First-principles data

In3(BF4)F2 (space group Cmcm) by r²SCAN+rVV10 => Vzz(B) -0.24 ×10²¹ V/m², EFG asymmetry (B) 0.54, magnitude of CQ(B) 0.232 MHz, highest NQR transition frequency for B 0.121 MHz
AgHg2AlTe4 (space group I-42m) by r²SCAN+rVV10 => Vzz(Te) -16.7 ×10²¹ V/m², EFG asymmetry (Te) 0.21
NH4ZrSnF7 (space group Pmna) by r2SCAN => E_f -2.4 eV/atom
Y2RuAl (space group P4/mmm) by r2SCAN => average QTAIM charge of Y 1.48 e, average QTAIM charge of Ru -1.84 e, average QTAIM charge of Al -1.12 e
NbFe2 (space group P6_222), (11-20) face by r²SCAN+rVV10 => WF 4.0 eV
Ca3Ag7Al2 (space group R-3m) by r2SCAN => reflectivity (450 nm) 72 %, reflectivity (550 nm) 77 %, reflectivity (633 nm) 77 %, reflectivity (650 nm) 76 %
Ga3O3(PO4) (space group R3m), substitutional Al on the Ga site (AlGa) by r²SCAN with HSE06 band edges => PL band width W(300 K) for electron capture by the +1 state 0.78 eV
Pb2HgS3 (space group C2/m) by r²SCAN+rVV10 => per-atom electron population of the occupied Pb(6s) states 1.9, VBM-referenced center of mass of the occupied Pb 6s partial DOS -7.21 eV, per-atom electron population of the occupied Pb(6p) states 1.5, per-atom electron population of the occupied Hg(5d) states 9.9, VBM-referenced center of mass of the occupied Hg 5d partial DOS -6.64 eV, per-atom electron population of the occupied S(3p) states 4.8
Th2CmO6 (space group P-3m1) by r2SCAN => ΔEf with SOC -3.805 eV/atom, DOS at EF with SOC 0.19 per eV per atom
CuScSnSe3 (space group Cmcm) by r2SCAN => theoretical SOC-corrected minimum direct gap 1.18 eV
garnet-type Mn3Fe2Ge3O12 by r²SCAN+U => magnetic moment 0.2 μB/atom
C22H42N4NiO6 (space group P-1) by r²SCAN+rVV10 => magnetic moment 0.0 μB/atom
Hf2Pd9In (space group P4/mmm) by r2SCAN => E_f -0.8 eV/atom
chalcopyrite CGSe by HSE06 => atomic volume 22 Å³ per atom [experimental value: volume 21.76 Å³/atom (293 K, diffraction)]
Sb2P4O13 (space group C2/c) by r²SCAN+rVV10 => effective mass of holes in the b direction 1.4 m_e, hole eff. mass (8° from a) 4.6 m_e, hole effective mass at 8° from the normal to the ab plane 18 m_e
EuCuOSe (space group P4/nmm) by r2SCAN => magnetic moment 1.5 μB/atom